First-principles data

compound  space group  case  functional  remark  ω_max(Γ) [cm^-1]  lab value
MgGePAs  I2_12_12_1  -  r²SCAN  without LO-TO splitting  366  -
LaFe2Ge2  I4/mmm  uniaxial [100] strain of +1.6%, laterally clamped  HSE06  without LO-TO splitting  332  -
anti-K2NiF4-type Ca4P2O  -  -  r²SCAN  without LO-TO splitting  461  -
Al8P2As4BiSb  I-42m  -  PET-OMat-S (machine-learned potential)  without LO-TO splitting  402  -
MnCo2Al  Fm-3m  +2.4% biaxial strain in the (111) plane  CHGNet 0.3.0 (machine-learned potential)  without LO-TO splitting  319  -
MgNbOsAl  F-43m  -  r²SCAN  without LO-TO splitting  368  -
La2Ni8AlSi  Immm  -  PBEsol  without LO-TO splitting  366  -
Ga5P3Se2S  Pmm2  -  r²SCAN  without LO-TO splitting  406  -
KSnH  Ama2  -1% biaxial strain in the (001) plane  HSE06  without LO-TO splitting  1543  -
antifluorite K2Se  Fm-3m  -  r2SCAN+rVV10  without LO-TO splitting  130  -
CsPtH2  Cmcm  fixed FrPtH2 cell  HSEsol  without LO-TO splitting  1624  -
ordered AgInSe0.5S1.5  C2  under biaxial strain of +1.5% in the (001) plane, other dimensions fixed  HSE12  without LO-TO splitting  319  -
methylammonium hexafluorosilicate  Pnnm  -  r2SCAN+rVV10  without LO-TO splitting  3371  -
TiTa2W  P4/mmm  fixed TiTa2Cr cell  HSE06  without LO-TO splitting  261  -
CaB2Te4  I4/m  -  PBEsol  without LO-TO splitting  631  -
wurtzite zinc telluride  -  -  r2SCAN+rVV10  without LO-TO splitting  182  ZnTe (zinc blende, F-43m): highest zone-centre phonon 177 cm⁻¹ (single crystal, 300 K, off-resonance Raman)
VFe2  I4/mmm  -  r²SCAN  doubtful; without LO-TO splitting  302  -
WAl2  Cmcm  -  optB88-vdW  without LO-TO splitting  403  -
Y2MnScS6  P2_1/c  -  r²SCAN  without LO-TO splitting  343  -
Y3Zn2Ga  P4/mmm  -  LDA  without LO-TO splitting  160  -
UAg2Si2  I4/mmm  -  PBEsol  without LO-TO splitting  478  -
half-Heusler TiPdGe  -  (110) in-plane biaxial strain of -0.75%  PBEsol  without LO-TO splitting  257  -
ordered Nb0.875Ta0.125  I4/mmm  -  PET-MAD-S 1.6 (machine-learned potential)  without LO-TO splitting  190  -
PbCdSnS3  P3m1  (0001) in-plane biaxial strain of +1.5%  PBEsol  without LO-TO splitting  236  -
YMn2Si2  I4/mmm  -  r²SCAN  without LO-TO splitting  375  -
InGeGaTe3  I4mm  -  PET-OMat-S (machine-learned potential)  without LO-TO splitting  147  -
InAl2SnS6  C2/c  -  r²SCAN  has imaginary modes; without LO-TO splitting  465  -
Al5As3Se3  Pmm2  -  r²SCAN  without LO-TO splitting  425  -
ZrPtGe  F-43m  -  PBEsol  without LO-TO splitting  213  -
BeHgCdO3  Imm2  -  r²SCAN  without LO-TO splitting  704  -
CaMnRhP2  I-4m2  [100] axis strained uniaxially by +1%  HSE06  without LO-TO splitting  404  -
calcium orthostannate  Pbam  at 12 GPa  r2SCAN+D3(BJ)-ATM  without LO-TO splitting  670  -